compound & space group & case & functional & remark & result & lab value \\
\hline
Ag$_3$Sc$_2$La$_3$ & No. 71 & - & r2SCAN & - & E above hull 47 meV atom⁻¹; cohesive energy E$_c$ 3.72 eV per atom; electronic density of states at the Fermi level N(E$_F$) 0.89 per eV per atom; bare Sommerfeld coefficient 16.72 mJ/(mol K²); ρ$_{calc}$ 6.39 g/cm³ & - \\
Al$_4$InN$_5$ & No. 36 & - & r²SCAN+rVV10, quasi-harmonic to first order, at constant pressure, with the electrons' part, if any & - & C$_P$ (r²SCAN, T = 300 K) 160 J/(mol K) & - \\
Ag$_6$BaSe$_4$ & No. 139 & - & r2SCAN & - & E above hull 42 meV atom⁻¹; cohesive energy E$_c$ 3.18 eV per atom; electronic density of states at the Fermi level N(E$_F$) 0.01 per eV per atom; bare Sommerfeld coefficient 0.2 mJ/(mol K²); ρ$_{calc}$ 7.14 g/cm³ & - \\
UNi2Ru & P4/mmm & - & r2SCAN & - & E above hull 0.0 meV atom⁻¹; cohesive energy E$_c$ 5.59 eV per atom; electronic density of states at the Fermi level N(E$_F$) 0.42 per eV per atom; bare Sommerfeld coefficient 3.96 mJ/(mol K²); ρ$_{calc}$ 13.39 g/cm³; ΔE$_f$ with SOC -0.392 eV per atom & - \\
PtMoTa$_2$ & No. 123 & - & PBEsol+DMFT & - & electronic specific-heat coefficient γ 8.864 mJ/(mol K²) & - \\
Sr$_5$Si$_3$H & No. 140 & - & r2SCAN & - & E above hull 2 meV atom⁻¹; cohesive energy E$_c$ 3.34 eV per atom; electronic density of states at the Fermi level N(E$_F$) 0.46 per eV per atom; bare Sommerfeld coefficient 9.72 mJ/(mol K²); ρ$_{calc}$ 3.39 g/cm³ & - \\
Bi$_4$Ni$_3$ & No. 12 & - & r2SCAN & - & E above hull 16 meV atom⁻¹; cohesive energy E$_c$ 3.28 eV per atom; electronic density of states at the Fermi level N(E$_F$) 0.56 per eV per atom; bare Sommerfeld coefficient 9.17 mJ/(mol K²); ρ$_{calc}$ 11.15 g/cm³; ΔE$_f$ with SOC 0.075 eV per atom & - \\
InRu$_4$Ti$_5$ & No. 123 & - & r2SCAN & - & E above hull 43 meV atom⁻¹; cohesive energy E$_c$ 5.78 eV per atom; electronic density of states at the Fermi level N(E$_F$) 0.26 per eV per atom; bare Sommerfeld coefficient 6.1 mJ/(mol K²); ρ$_{calc}$ 8.23 g/cm³ & - \\
Ti$_6$SiTe$_2$ & No. 189 & - & r2SCAN & - & E above hull 33 meV atom⁻¹; cohesive energy E$_c$ 4.75 eV per atom; electronic density of states at the Fermi level N(E$_F$) 0.67 per eV per atom; bare Sommerfeld coefficient 14.31 mJ/(mol K²); ρ$_{calc}$ 5.92 g/cm³; ΔE$_f$ with SOC -0.599 eV per atom & - \\
Ag$_2$Pd$_8$Sc & No. 12 & - & r2SCAN & - & E above hull 11 meV atom⁻¹; cohesive energy E$_c$ 4.22 eV per atom; electronic density of states at the Fermi level N(E$_F$) 0.68 per eV per atom; bare Sommerfeld coefficient 17.7 mJ/(mol K²); ρ$_{calc}$ 10.75 g/cm³ & - \\
Nb$_4$CrS$_8$ & No. 194 & - & r2SCAN & - & S$_{vib}$(50 K) 13 J/(mol K); S$_{vib}$(100 K) 62 J/(mol K); S$_{vib}$(200 K) 187 J/(mol K); S$_{vib}$(298 K) 291 J/(mol K); S$_{vib}$(600 K) 500 J/(mol K); S$_{vib}$(1000 K) 662 J/(mol K) & - \\
non-crystalline C$_{58}$H$_{42}$ (2.461 g/cm3) & - & - & r²SCAN+rVV10 & a learned potential made the glass; the glass is under strong stress & phonon entropy at 300 K 0.398 k_B per atom; vibrational zero-point energy 244 meV atom⁻¹ & - \\
TiPd$_2$Ge & No. 139 & - & r2SCAN & - & E above hull 81 meV atom⁻¹; cohesive energy E$_c$ 4.79 eV per atom; electronic density of states at the Fermi level N(E$_F$) 0.28 per eV per atom; bare Sommerfeld coefficient 2.64 mJ/(mol K²); ρ$_{calc}$ 9.26 g/cm³ & - \\
GaNi$_5$Se$_2$ & No. 139 & - & PBEsol+DMFT & - & electronic specific-heat coefficient γ 14.504 mJ/(mol K²) & - \\
Ga$_2$CuIr$_4$Ni & No. 123 & - & r2SCAN & - & E above hull 46 meV atom⁻¹; cohesive energy E$_c$ 5.54 eV per atom; electronic density of states at the Fermi level N(E$_F$) 0.46 per eV per atom; bare Sommerfeld coefficient 8.64 mJ/(mol K²); ρ$_{calc}$ 16.13 g/cm³; ΔE$_f$ with SOC -0.180 eV per atom & - \\
GaPd$_{12}$Y$_4$ & No. 229 & - & r2SCAN & - & E above hull 0.0 meV atom⁻¹; cohesive energy E$_c$ 4.94 eV per atom; electronic density of states at the Fermi level N(E$_F$) 0.13 per eV per atom; bare Sommerfeld coefficient 5.4 mJ/(mol K²); ρ$_{calc}$ 9.57 g/cm³ & - \\
Pt$_2$Ni$_5$Co & No. 139 & - & r2SCAN & - & E above hull 57 meV atom⁻¹; cohesive energy E$_c$ 4.96 eV per atom; electronic density of states at the Fermi level N(E$_F$) 1.03 per eV per atom; bare Sommerfeld coefficient 19.52 mJ/(mol K²); ρ$_{calc}$ 12.92 g/cm³; ΔE$_f$ with SOC -0.036 eV per atom & - \\
Rh$_9$RuTi$_2$ & No. 123 & - & r2SCAN & - & E above hull 16 meV atom⁻¹; cohesive energy E$_c$ 5.83 eV per atom; electronic density of states at the Fermi level N(E$_F$) 0.72 per eV per atom; bare Sommerfeld coefficient 20.5 mJ/(mol K²); ρ$_{calc}$ 11.21 g/cm³ & - \\
gamma-trititanium pentoxide (Ti3O5) & - & - & PBEsol+DMFT & - & electronic specific-heat coefficient γ 17.712 mJ/(mol K²) & - \\
TbNaP$_2$S$_6$ & No. 2 & - & r2SCAN & - & heat capacity at 50 K and constant volume 61 J/(mol K); heat capacity at 100 K and constant volume 126 J/(mol K); heat capacity at 200 K and constant volume 187 J/(mol K); heat capacity at 298 K and constant volume 214 J/(mol K); heat capacity at 600 K and constant volume 239 J/(mol K); heat capacity at 1000 K and constant volume 245 J/(mol K) & - \\
Zn2TiO4 & P4322 & - & r2SCAN & - & average atomic volume at 300 K 10.90 A^3/atom; crystal density (300 K) 5.28 g/cm³; static bulk modulus 179 GPa; bulk modulus K at T = 0 K 174 GPa; bulk modulus K at T = 300 K 171 GPa; heat capacity at constant pressure (T = 300 K) 139.3 J/(mol K) & volume 10.81 Å³/atom (diffraction); Zn2TiO4 (Fd-3m): heat capacity 137.3 J/(mol K) (298.15 K); Zn2TiO4 (alloy, Fd-3m): bulk modulus 162 GPa (synchrotron XRD in a diamond-anvil cell); Zn2TiO4 (spinel, Fd-3m): density 5.12 g/cm³ \\
a-Co$_{43}$Cu$_{14.2}$Nb$_{14.2}$Ti$_{14.2}$Zr$_{14.2}$ (at.%) & - & - & r2SCAN & a learned potential made the glass & phonon entropy at 300 K 3.94 k_B per atom; vibrational zero-point energy 31.9 meV atom⁻¹ & - \\
MgCo2BiO6 & R3 & at 12 GPa & PBEsol+DMFT & - & electronic specific-heat coefficient γ 11.82 mJ/(mol K²) & - \\
B2 FeCo & Pm-3m & - & r²SCAN, harmonic, at constant volume & - & harmonic phonon specific heat C$_{ph}$ at 298 K using the r2SCAN functional 44.8 J/(mol K) & - \\
Ba2Cu6P3 & P-62m & - & r2SCAN & - & E above hull 28 meV atom⁻¹; cohesive energy E$_c$ 3.94 eV per atom; electronic density of states at the Fermi level N(E$_F$) 0.13 per eV per atom; bare Sommerfeld coefficient 3.5 mJ/(mol K²); ρ$_{calc}$ 5.65 g/cm³ & - \\
GaNiSm$_3$S$_7$ & No. 173 & - & r2SCAN & - & heat capacity at 50 K and constant volume 74 J/(mol K); heat capacity at 100 K and constant volume 167 J/(mol K); heat capacity at 200 K and constant volume 250 J/(mol K); heat capacity at 298 K and constant volume 275 J/(mol K); heat capacity at 600 K and constant volume 293 J/(mol K); heat capacity at 1000 K and constant volume 296 J/(mol K) & - \\
Sr4PBr5 & C2/m & - & r²SCAN+rVV10 & - & S$_{vib}$(50 K) 80 J/(mol K); S$_{vib}$(100 K) 193 J/(mol K); S$_{vib}$(200 K) 344 J/(mol K); S$_{vib}$(298 K) 440 J/(mol K); S$_{vib}$(600 K) 611 J/(mol K); S$_{vib}$(1000 K) 738 J/(mol K) & - \\
Rb2Co2NpS4 & C2/m & - & r2SCAN & - & E above hull 30 meV atom⁻¹; cohesive energy E$_c$ 4.28 eV per atom; electronic density of states at the Fermi level N(E$_F$) 0.22 per eV per atom; bare Sommerfeld coefficient 4.68 mJ/(mol K²); ρ$_{calc}$ 5.06 g/cm³; ΔE$_f$ with SOC -1.248 eV per atom & - \\
amorphous Sn80Hf15In5 oxide & - & - & r²SCAN+rVV10 & a learned potential made the glass & phonon entropy at 300 K 2.37 k_B per atom; vibrational zero-point energy 68.6 meV atom⁻¹ & - \\
ZnCaSi$_2$N$_4$ & No. 82 & - & r2SCAN & - & S$_{vib}$(50 K) 5.6 J/(mol K); S$_{vib}$(100 K) 25.6 J/(mol K); S$_{vib}$(200 K) 72.8 J/(mol K); S$_{vib}$(298 K) 117.6 J/(mol K); S$_{vib}$(600 K) 225.6 J/(mol K); S$_{vib}$(1000 K) 319.2 J/(mol K) & - \\
La3MgAlSe7 & P63 & - & r²SCAN+rVV10 & - & S$_{vib}$(50 K) 58 J/(mol K); S$_{vib}$(100 K) 169 J/(mol K); S$_{vib}$(200 K) 335 J/(mol K); S$_{vib}$(298 K) 445 J/(mol K); S$_{vib}$(600 K) 649 J/(mol K); S$_{vib}$(1000 K) 800 J/(mol K) & - \\
In$_2$Zn$_3$Ba$_2$ & No. 12 & - & r2SCAN & - & E above hull 92 meV atom⁻¹; cohesive energy E$_c$ 2.24 eV per atom; electronic density of states at the Fermi level N(E$_F$) 0.74 per eV per atom; bare Sommerfeld coefficient 12.11 mJ/(mol K²); ρ$_{calc}$ 5.59 g/cm³ & - \\